[r2SCAN+rVV10] Cs₂Cd₃Br₈ (C2/m, No. 12): volume = 36.9 Å³/atom
[r2SCAN meta-GGA] CsHg₄I (F4̄3m, No. 216): volume = 36.0 Å³/atom
[r2SCAN meta-GGA] Cu₆AuAl (P6̄m2, No. 187): volume = 12.6 Å³/atom
[r2SCAN meta-GGA] Nb9O21(PO4) (C2): volume = 13.4 Å³/atom [observed: Nb9O21(PO4) (I-4): volume = 13.31 Å³/atom (diffraction)]
[r2SCAN meta-GGA] LiAg4F5 (I4): volume = 12.8 Å³/atom
[r2SCAN meta-GGA] TaVPd₄ (C2/m, No. 12): volume = 15.1 Å³/atom
[r2SCAN meta-GGA] Ba₃Bi₂O₇ (I4/mmm, No. 139): volume = 17.7 Å³/atom
[DFT (PBEsol)] Mg₃NP (Pm3̄m, No. 221): volume = 14.3 Å³/atom
[r2SCAN meta-GGA] WCr₃B₂ (Fmm2, No. 42): volume = 10.2 Å³/atom
[r2SCAN+rVV10] TiGeTe₆ (C2/m, No. 12): volume = 29.8 Å³/atom
[r2SCAN meta-GGA] Y4PdCd (F-43m): volume = 27.0 Å³/atom
[CHGNet 0.3.0 (machine-learned potential)] LiCoF₄ (Cmmm, No. 65) (remark: not the ground state): volume = 11.2 Å³/atom [observed: LiCoF4 (P21/c): volume = 10.65 Å³/atom (diffraction)]
[SevenNet-l3i5 (machine-learned potential)] hexagonal calcium hydride, input structure: Cmcm, No. 63: volume = 11.2 Å³/atom [observed: CaH2 (Pnma): volume = 11.98 Å³/atom (diffraction)]
[r2SCAN meta-GGA] Ba₂Ti₂Te₅ (P1̄, No. 2): volume = 33.8 Å³/atom
[HSE06 hybrid DFT] K₂Ag₄S₃ (C2/m, No. 12): volume = 23.4 Å³/atom [observed: volume = 22.82 Å³/atom (diffraction)]
[HSE06 hybrid DFT] hexagonal hafnium diboride: volume = 9.8 Å³/atom [observed: volume = 9.90 Å³/atom (diffraction)]
[r2SCAN+rVV10] CaLaSb (I4/mmm, No. 139): volume = 31.8 Å³/atom
[MACE-MPA-0 (machine-learned potential)] Sc₄TaP₄N (Immm, No. 71): volume = 16.5 Å³/atom
[r2SCAN meta-GGA] Pd4AgS (C2/c): volume = 16.0 Å³/atom
[r2SCAN meta-GGA] NaLi2NpO4 (Cm): volume = 11.4 Å³/atom
[r2SCAN meta-GGA] Sr₃Zn₂Al₇ (R3̄m, No. 166): volume = 21.4 Å³/atom
[r2SCAN meta-GGA] Ca3Pt2Ge2 (Pbcm): volume = 21.9 Å³/atom
[r2SCAN+rVV10] Mg5SbI4 (I4/m): volume = 29.9 Å³/atom
[DFT (PBEsol)] InAlBi2 (Pmmn): volume = 27.1 Å³/atom
[r2SCAN+rVV10] C₁₈H₂₀Li₂O₁₂ (P1̄, No. 2): volume = 8.8 Å³/atom
[r2SCAN+rVV10] Rh₃Bi₂Te₂ (C2/m, No. 12): volume = 23.3 Å³/atom
[r2SCAN meta-GGA] Cs₂Pb₂(CO₃)TeF₂ (P6̄m2, No. 187): volume = 23.5 Å³/atom
[r2SCAN meta-GGA] Fe4IrRhSi2 (P-4m2): volume = 12.1 Å³/atom
[r2SCAN+U] BiNiPuO₆ (P3̄1c, No. 163): volume = 13.6 Å³/atom
[r2SCAN meta-GGA] Ir₃Te₂Se₄ (C2/m, No. 12): volume = 21.4 Å³/atom
[PET-OMat-S (machine-learned potential)] L12 Pt₃In (Pm3̄m, No. 221), uniaxial [001] strain of +2.4%: volume = 16.7 Å³/atom [observed: unstrained Pt3In (Pm-3m): volume = 15.86 Å³/atom (diffraction)]
[r2SCAN meta-GGA] FeRh₅Al₆ (Immm, No. 71): volume = 12.9 Å³/atom